Cl2 F2 Te1 in P$\bar{4}$2$_{1}$m, #113, element: Cl / r²SCAN+D4, harmonic / upper bound over lower bound of the lowest forbidden phonon frequency range (DFT-r2SCAN, 1 if there is none): 1.05 / DFT-r2SCAN zero point energy: 36.0 meV per atom / S$_{vib}$(298 K, r2SCAN): 182.5 J/(mol K) / C$_{V}$(298 K) from r2SCAN harmonic phonons: 113.0 J/(mol K) / Cl phonon band center from r2SCAN: 174 1/cm / RMS displacement of Cl along one axis at 298 K (r2SCAN): 0.228 angstrom
cubic barium chloride (BaCl2) in Fm$\bar{3}$m, #225 / GGA-PBEsol / lowest Γ-point phonon frequency excluding acoustic modes (imaginary reported as negative): 130.6 1/cm / mean linear expansion coefficient α at room temperature: 21.91 ppm/°C / Grüneisen parameter at room temperature: 1.748 / isobaric heat capacity at room temperature: 74.97 J/(mol K) / S at 298.15 K: 122.40 J/(mol K) [experimental value: BaCl2 (Pnma): heat capacity 75.1 J/(mol K) (298.15 K), standard entropy 123.7 J/(mol K) (298.15 K, evaluated compilation)]
Ni1 Se2 Zr1 in P3m1, #156 / PBEsol, harmonic, at constant volume / constant-volume heat capacity at 298 K (PBEsol, harmonic approximation): 93.2 J/(mol K)
Li5O(OH)3 in Ama2 / r²SCAN, harmonic, at constant volume / C$_{V}$(298 K) from r2SCAN harmonic phonons: 185 J/(mol K)
α-cesium chloride (CsCl) in Pm$\bar{3}$m, #221, at 3 GPa / PET-OMAD-S (machine-learned potential) / mean linear expansion coefficient α at room temperature: 26.42 ppm/°C / Grüneisen parameter at room temperature: 1.914 / isobaric heat capacity at room temperature: 50.96 J/(mol K) / S at 298.15 K: 90.44 J/(mol K) [experimental value: CsCl (CsCl structure, Pm-3m) at ambient pressure: linear thermal expansion coefficient 45.6 10⁻⁶/K (270 K, optical interference); CsCl (Pm-3m) at ambient pressure: Grüneisen parameter 1.97 (at normal volume (V/V0 = 1)), heat capacity 52.5 J/(mol K) (298.15 K), standard entropy 101.17 J/(mol K) (298 K)]
rock-salt RbI in Fm-3m / GGA-PBEsol / mean linear expansion coefficient α at room temperature: 40.77 ppm/°C / Grüneisen parameter at room temperature: 1.600 / isobaric heat capacity at room temperature: 52.46 J/(mol K) / S at 298.15 K: 118.10 J/(mol K) [experimental value: linear thermal expansion coefficient 39 10⁻⁶/K (rocksalt, 293 K), Grüneisen parameter 1.5 (expansion), heat capacity 52.3 J/(mol K) (298 K), standard entropy 118.4 J/(mol K) (B1, 298.15 K)]
ordered Zr$_{0.75}$Ti$_{0.25}$N in Pm$\bar{3}$m, #221 / GGA-PBEsol / mean linear expansion coefficient α at room temperature: 6.465 ppm/°C / Grüneisen parameter at room temperature: 1.820 / isobaric heat capacity at room temperature: 39.90 J/(mol K) / S at 298.15 K: 37.02 J/(mol K)
ordered KI$_{0.25}$Br$_{0.75}$ in Pm$\bar{3}$m, #221 / GGA-PBEsol / mean linear expansion coefficient α at room temperature: 42.50 ppm/°C / Grüneisen parameter at room temperature: 1.672 / isobaric heat capacity at room temperature: 52.28 J/(mol K) / S at 298.15 K: 100.62 J/(mol K)